Formula & Space group & Method & Remark & Result & experimental value \\
\hline
FeNbO6Ta & P42nm & HSE06 & - & sizes of the largest moments within atomic spheres (Fe) 3.50 μB & - \\
MnO12Sb4 & P1 & HSE06 & - & sizes of the largest moments within atomic spheres (Mn) 2.58 μB & - \\
MgMn2(BO3)2 & R3 & HSE06 & - & sizes of the largest moments within atomic spheres (Mn) 4.29 μB & - \\
Br6KTl2U & R3 & HSE06 & - & sizes of the largest moments within atomic spheres (U) 2.78 μB & - \\
AgCd2O6W & C2/m & HSE06 & - & sizes of the largest moments within atomic spheres (Ag) 0.49 μB; sizes of the largest moments within atomic spheres (O) 0.10 μB & - \\
Br3CrRb & P-1 & HSE06 & - & sizes of the largest moments within atomic spheres (Cr) 3.55 μB & - \\
Sr2Pb2ErCu3O8 & P4/mmm & HSE06 & 4f moments left out & sizes of the largest moments within atomic spheres (Cu) 0.67 μB & - \\
Ba2MgO6Sb & R-3m & HSE06 & - & sizes of the largest moments within atomic spheres (O) 0.21 μB & - \\
CuMg2Co3O8 & R3m & HSE06 & - & sizes of the largest moments within atomic spheres (Cu) 0.85 μB; sizes of the largest moments within atomic spheres (O) 0.24 μB & - \\
FeO6RaTe & P312 & HSE06 & - & sizes of the largest moments within atomic spheres (Fe) 3.39 μB; sizes of the largest moments within atomic spheres (O) 0.11 μB & - \\
Br5FeI & C2/c & HSE06 & - & sizes of the largest moments within atomic spheres (Fe) 3.85 μB; sizes of the largest moments within atomic spheres (Br) 0.17 μB & - \\
Ca2CoFe7O24Sr6 & Cmm2 & HSE06 & - & sizes of the largest moments within atomic spheres (Fe) 3.52 μB; sizes of the largest moments within atomic spheres (Co) 2.73 μB; sizes of the largest moments within atomic spheres (O) 0.19 μB & - \\
CCrNaO7S & P21 & HSE06 & - & sizes of the largest moments within atomic spheres (Cr) 2.46 μB & - \\
Co(NH3)2Cl2 & C2/m & HSE06 & - & sizes of the largest moments within atomic spheres (Co) 2.59 μB & - \\
CuNiO4Pt & Imma & HSE06 & - & sizes of the largest moments within atomic spheres (Ni) 1.66 μB; sizes of the largest moments within atomic spheres (Cu) 0.70 μB & - \\
AgF6Li2Zn & P1 & HSE06 & - & sizes of the largest moments within atomic spheres (Ag) 0.63 μB & - \\
Ba3Lu2O7 & I4/mmm & HSE06 & - & sizes of the largest moments within atomic spheres (O) 0.38 μB & - \\
CoO6Sb2 & P321 & HSE06 & - & sizes of the largest moments within atomic spheres (Co) 2.61 μB & CoO6Sb2 (P42/mnm): ordered moment 3.3 μB (powder, for Co, neutron diffraction) \\
BFeLiO3 & P1 & HSE06 & - & sizes of the largest moments within atomic spheres (Fe) 3.40 μB & - \\
B4CaO12Ti3 & C2 & HSE06 & - & sizes of the largest moments within atomic spheres (Ti) 0.70 μB & - \\
O4PaU & P4/mmm & HSE06 & - & sizes of the largest moments within atomic spheres (U) 1.87 μB; sizes of the largest moments within atomic spheres (Pa) 0.66 μB & - \\
orthorhombic AlFeO3 & - & HSE06 & - & sizes of the largest moments within atomic spheres (Fe) 3.90 μB & - \\
AlBr5Mn & C2/c & HSE06 & - & sizes of the largest moments within atomic spheres (Mn) 4.51 μB & - \\
AgBiF5 & C2/c & HSE06 & - & sizes of the largest moments within atomic spheres (Ag) 0.57 μB & - \\